Formula & Space group & System & observed & Theory & Remark & Result \\
\hline
tetragonal NaLi$_2$BN$_2$ & I4/mmm & - & - & r2SCAN+rVV10 & - & calculated band gap 2.81 eV \\
Ti4N4Cl3Br & Fmm2 & sheet, 1 layer & - & r2SCAN+D3(BJ) & - & cleavage energy 0.27 J/m2 \\
3R-niobium disulfide & - & nanosheet, N = 3 layers & - & RPBE & - & density of states within about 0.2 eV of the Fermi level 0.858 states/eV per atom \\
orthorhombic RaPb$_2$F$_6$ & Immm & - & - & DD-r2SCANH with spin-orbit coupling & - & excess of the least direct gap over the band gap by DD-r2SCANH 0.58 eV \\
half-Heusler hafnium nickel tin & - & biaxially strained by +3.6% in the (001) plane & - & GW (G₀W₀@PBE) & - & calculated smallest direct gap 1.687 eV \\
trigonal Mn$_2$O$_3$(TeO$_3$) & P31m & - & - & PBE & - & formation energy -1.43 eV/atom \\
tetragonal Cu$_2$MoTe$_4$ & I-42m & - & - & r2SCAN+rVV10 with independent particles and HSE06's gap & - & electronic permittivity by independent particles 13.32; spread of the onset of absorption between polarisations 0.41 eV; absorption coefficient at 589 nm 45.87 per μm \\
trigonal Ti$_2$CN (10-10) & P-3m1 & film 10.4 angstroms in thickness & - & PBE & - & surface energy 2.39 J/m2 \\
w-boron nitride & P6$_3$mc & - & longitudinal speed of sound = 16000 m/s (wurtzite, orientational average, inelastic X-ray scattering), transverse speed of sound = 11450 m/s, or 11.45 km/s (wurtzite, orientational average, inelastic X-ray scattering), Debye temperature = 1400 K (wurtzite, 300 K) & PBE & - & longitudinal speed of sound in a polycrystal 15.97 km/s; transverse speed of sound in a polycrystal 10.53 km/s; elastic Debye temperature 1892 K \\
orthorhombic CuBS$_2$ & Pna2$_1$ & - & - & r2SCAN & - & density 4.07 g/cm³; cohesive energy 4.44 eV/atom \\
hexagonal KCu$_3$Te$_2$ & P6$_3$/mmc & - & - & r2SCAN & - & density 4.36 g/cm³; energy above competing phases 119 meV/atom; cohesive energy 3.15 eV/atom \\
monoclinic GaICl$_4$ & C2 & - & - & HSE06 & - & calculated least direct gap 3.09 eV \\
Ho2AlSi2 & P4/mbm & - & - & a learned potential, quasi-harmonic to first order, on a structure that the potential relaxed and DFT didn't & - & mean linear thermal expansion at 300 K by a learned potential 11.2 10⁻⁶/K; mean linear thermal expansion from 300 to 1000 K by a learned potential 11.9 10⁻⁶/K; mean Grüneisen parameter at 300 K by a learned potential 1.65; thermal pressure coefficient at 300 K by a learned potential 3.19 MPa/K; thermal expansion along a at 300 K by a learned potential 14.1 10⁻⁶/K; thermal expansion along b at 300 K by a learned potential 14.1 10⁻⁶/K \\
chromium gallium carbide MAX phase (11-20) & P6$_3$/mmc & film 5.7 angstroms in thickness & bulk Cr2GaC (Cr2AlC type, P63/mmc): band gap = 0 eV (a metal, no gap) & PBEsol & doubtful & calculated band gap 0.00 eV \\
hexagonal LaCu$_2$ & P6/mmm & - & volume = 20.81 Å³/atom (diffraction) & MACE-MPA-0 (machine-learned potential) & - & volume 21.1 Å³/atom \\
zinc-blende CdSe & F-43m & - & band gap = 1.67 eV (zincblende) & HSE06 & - & calculated smallest direct gap 1.237 eV \\
orthorhombic SrPtGe & Pnma & - & - & r2SCAN & - & volume 21.6 Å³/atom \\
ZnTe, doped with 10^17.62 cm⁻³ Ag, grown at 1000 °C with anion share 0.31 & - & - & - & VASP (PBEsol) & - & log10 of the holes per cm³ 18.61; log10 of the solubility per cm³ 19.70; supersaturation -0.739 eV \\
NaCu3S3 & P3m1 & no spin & - & r2SCAN & - & volume 17.6 Å³/atom \\
Cr3Sn & Pm-3n & - & - & PET-OMAD-S (machine-learned potential) & - & longitudinal speed of sound in a polycrystal 6.338 km/s; transverse speed of sound in a polycrystal 3.405 km/s; elastic Debye temperature 478.6 K \\
BaBe2(PO4)2 & P21/c & - & - & r2SCAN & - & electronic permittivity 2.59; lowest optical vibration at Γ 71 cm⁻¹; highest vibration at Γ, with the longitudinal shift 1224 cm⁻¹ \\
CaZn2P2 & P-3m1 & - & - & GW (G₀W₀@LDA) & - & calculated band gap 1.66 eV \\
rock salt strontium oxide & Fm-3m & - & - & HSE06 & - & magnetic moment 0.00 μB/atom \\
rhombohedral RbNbCl$_6$ & R-3 & - & - & r2SCAN+rVV10 & - & density 3.03 g/cm³; energy above competing phases 7 meV/atom; cohesive energy 3.75 eV/atom \\